First-principles data

Na3GaB4O9 (P21/m) by DFT-r2SCAN → electrons per atom (filled shells, O 2p) 5.0, band centre from the valence band top (filled shells, O 2p) -2.73 eV
Cs₂CrF₆, (110)-oriented film, thickness ≈ 13 Å, H substituted for the outermost F by DFT-HSE06 → electron affinity 6.04 eV
pyrite-type SiAs₂ (Pa-3) by HSE06 with spin–orbit coupling → undoped Seebeck coefficient (300 K) 6 μV/K, undoped Seebeck coefficient (600 K) 11 μV/K, undoped Seebeck coefficient (900 K) 12 μV/K
LaIrO3 (Pnma), (010) surface, ending in half a plane of Ir over O, from the bulk band edges by DFT-HSE06 → surface ionization energy 5.83 eV
Ba6RhPt (Amm2) by r2SCAN+rVV10 → net moment 0.04 μB/atom
Mo2Fe3Ge (R-3m) by DFT-r2SCAN → elastic constant (C11) 372 GPa, elastic constant (C12) 143 GPa, elastic constant (C13) 116 GPa, elastic constant (C33) 362 GPa, elastic constant (C44) 101 GPa, elastic constant (C14) -0.4 GPa
Na₄MoO₂N₂ (P-1) by DFT-r2SCAN → elastic constant (C45) 1.8 GPa, elastic constant (C46) -1.1 GPa, elastic constant (C56) -1.0 GPa
W₄Mn (I4/m) by r2SCAN with spin–orbit coupling → magnetic anisotropy constant -16.1 MJ/m³, magnetic anisotropy energy -7.7 meV per magnetic atom
Pd₃In (Pmmn) by DFT-r2SCAN → energy of formation -0.49 eV/atom; vs experiment: Pd3In (I4/mmm): formation enthalpy -212.6 kJ/mol (powder, 320 K, liquid-tin solution calorimetry)
La₃CuSiS₇ (P6₃), vanadium dopant on a Cu site by DFT-HSE06 (remark: further charges may be stable) → transition level above valence band (+2/+1) 0.90 eV, transition level below conduction band (+2/+1) 1.77 eV
rhombohedral GeTe(11-20)/TiO₂(101) [I4₁/amd] heterojunction by r2SCAN+rVV10 with HSE06 band edges → valence offset (film less substrate) 3.55 eV, conduction offset (film less substrate) 0.66 eV
Zr₃Ir₂PdAl₃ (P-62m) by DFT-r2SCAN → calculated band gap 0.00 eV
Y₅Tl₄In (P4/mmm) by DFT-r2SCAN → calculated band gap with spin-orbit coupling 0.00 eV
Ba₂U(SH)S₄ (Cmc2₁) by r2SCAN+rVV10 → electron density of states mass 9.3 m_e, effective density of conduction states at 300 K 7.2e+20 per cm³, distance to the next conduction band of its spin 0.00 eV, hole density of states mass 27 m_e, effective density of valence states at 300 K 3.5e+21 per cm³, distance to the next valence band of its spin 0.00 eV
Sc₅Ga₂Sn (I4/mcm) by DFT-r2SCAN → shear modulus 47.6 GPa, Young's modulus 118 GPa, Poisson ratio 0.24, density 4.63 g/cm³, hydrostatic bulk modulus 75.6 GPa, universal anisotropy index 1.1
Ag₂P₂O₇ (C2/m) by DFT-r2SCAN → energy above hull 9 meV/atom, cohesive energy 4.51 eV/atom, density 4.65 g/cm³
KScBi2O6 (R3), R3 order with 100% unlike pairs by sX-LDA → calculated band gap 1.32 eV
ZnInF5 (C2/c) by DFT-r2SCAN → distance to the next valence band 0.05 eV
AgFe₂GaTe₄ (I-42m) by r2SCAN+rVV10 → mean Bader charge (Ag) 0.12 e, mean Bader charge (Fe) 0.73 e, mean Bader charge (Ga) 0.67 e, mean Bader charge (Te) -0.56 e
Ag2Mo2O7 (P-1), Cl on O's site, site 2i at 0.17 0.05 0.67 by r2SCAN with HSE06 band edges → emission width at 300 K (hole capture at charge 0) 0.53 eV
Na₂HAsO₄ (P2₁) by DFT-r2SCAN → distance to the next valence band 0.02 eV
C12H14N2O3S (P-1) by DFT-HSE06 → calculated band gap 3.33 eV
CsTlCaF₆ (Imma) by DFT-r2SCAN → energy of formation -2.96 eV/atom
Nb₂Pt₃ (I4/mmm) by r2SCAN+SOC → density of states within about 0.2 eV of the Fermi level 0.522 states/eV per atom